crystal, symmetry, case, lab value, method, remark, result
HoScS3, "Pnma, no. 62", -, -, r²SCAN, -, elastic stiffness C44 22.1 GPa; elastic stiffness C55 51.4 GPa; elastic stiffness C66 48.0 GPa
iridarsenite (iridium diarsenide), -, -, -, r2SCAN + spin-orbit coupling, "The undoped crystal's own electrons and holes change the coefficient by 10 μV/K or more up to 10¹⁸ per cm³ at 900 K, and the second set's often at heavier doping and lower temperature too. Those values hang on the gap, and on giving electrons and holes the same relaxation time. r2SCAN usually makes a gap too narrow. HSE06 gives these bands a gap of 1.28 eV", 600 K thermoelectric power (TEP) without doping 381 μV/K; 900 K thermoelectric power (TEP) without doping 253 μV/K
Mg3SnS2Te2, "P3m1, no. 156", at 6 gigapascals, -, HSE06, -, theoretical electronic band gap 1.0 eV
Ta2MoS6, C2/m, -, -, r2SCAN+rVV10, -, ΔHf -1.1 eV per atom
C5H4N4O, "C2/c, no. 15", -, -, r2SCAN+rVV10, -, average Bader volume of C 9.2 Å^3; average Bader volume of H 4.7 Å^3; average Bader volume of O 16.5 Å^3; average Bader volume of N 12.5 Å^3
KMgSbBr2Cl4, "C2, no. 5", -, -, M05, -, theoretical lowest direct band-gap energy E_dir 5.118 eV
C22H14, P-1, at 2 GPa, "C22H14 (P-1) at ambient pressure: volume 9.68 Å³/atom (293 K, diffraction)", SCAN+rVV10, -, V/N 8 Å³ per atom
BaPd5P2, Immm, -, -, r²SCAN, -, D_calc 8.48 g/cm³
NiRhPdPt, "I-4m2, no. 119", -, -, r²SCAN, -, DOS at the Fermi level (SOC included) 1.04 per eV per atom
NiSc2O4, "P-1, no. 2", -, -, r2SCAN+U, -, D_calc 4.52 g/cm³; energy above the convex hull of competing phases 75 meV atom⁻¹
Cu4CdZnSn2S8, P-42m, "Cu vacancy, in the growth that favours it most", -, r2SCAN with HSE06 band edges, -, "defect formation energy ΔHD,q (q = 0, EF = EV) 1.08 eV; defect formation energy ΔHD,q (q = -1, EF = EV) 1.15 eV"
BaBiAlSe4, "P2_1/m, no. 11", -, -, r2SCAN+rVV10, -, average partial charge on barium by Bader partitioning 1.49 e; average partial charge on bismuth by Bader partitioning 1.22 e; average partial charge on aluminum by Bader partitioning 2.25 e; average partial charge on selenium by Bader partitioning -1.24 e
Na3CuCl6, "R-3m, no. 166", -, -, r2SCAN+rVV10 shifted to the HSE06 gap, -, n∞ 2.22; high-frequency relative permittivity 4.93; optical birefringence (λ → ∞) 0.366; refractive-index anisotropy at 589 nm 1.484; photon energy at which the direct absorption coefficient reaches 1 μm⁻¹ 1.58 eV
Ni2RhPt3, "Cmmm, no. 65", -, -, r²SCAN, -, magnetization M 0.7 μ_B/atom
Zn2Sn2As3Sb, "C2, no. 5", -, -, HSE06, -, theoretical electronic band gap 0.5 eV
V3Si5Ge, "C2, no. 5", -, -, r²SCAN, -, ⟨d⟩ from the V site to its 10 NNs 2.587 Å
TiSi2C3, "P6_3mc, no. 186", -, -, r²SCAN, -, a-axis lattice constant 3.145 Å; c-axis length 15.75 Å; D_calc 3.450 g/cm³; mean NN distance 1.913 Å
yttrium orthoaluminate (YAlO3), "Cmcm, no. 63", -, "YAlO3 (perovskite, Pnma): formation enthalpy -1813.4 kJ/mol (298 K)", r²SCAN, -, ΔHf -3.6 eV per atom
CoAl3, "P6_3/mmc, no. 194", -, -, r²SCAN, "metallic, and in good metals electrons carry most of the heat", ratio of bulk modulus to shear modulus 1.75; longitudinal sound velocity 7.65 km/s; shear wave velocity 4.36 km/s; mean sound velocity vm 4.85 km/s; Debye temperature TD 602 K; minimum lattice thermal conductivity κ_min 1.6 W/m-K
Pd5Au4Al4, I4/m, -, -, r²SCAN, -, modulus of elasticity in shear 34.4 GPa; Young's modulus 96.2 GPa; negative ratio of transverse to axial strain 0.40; D_calc 11.9 g/cm³; bulk modulus B 159 GPa; Ranganathan–Ostoja-Starzewski anisotropy index 0.34
Ba2Pd6BSb, "C2/m, no. 12", -, -, r²SCAN, -, a-axis lattice constant 10.55 Å; lattice parameter b 6.089 Å; c-axis length 7.323 Å
La2ScMgO, "P4/mmm, no. 123", -, -, r²SCAN, -, bare intraband plasma frequency ħω_p 3.06 eV; lowest principal unscreened plasma frequency 2.97 eV; Q_LSP (−ε′/ε″) at 633 nm 0.19; solar absorptance at zero transmittance 43 %; light transmittance τv of a 10 nm layer 27 %
FeInSi2, Cmcm, -, -, SevenNet-0 (machine-learned potential), doubtful: it relaxed to a cell whose proportions differ from the given one's by over 8%, V/N 16 Å³ per atom
Tm6BiO12, "R-3, no. 148", -, -, "r2SCAN, with independent particles", -, thin-film extinction coefficient (k) at λ = 365 nm 0.26; film RI at 365 nm 2.13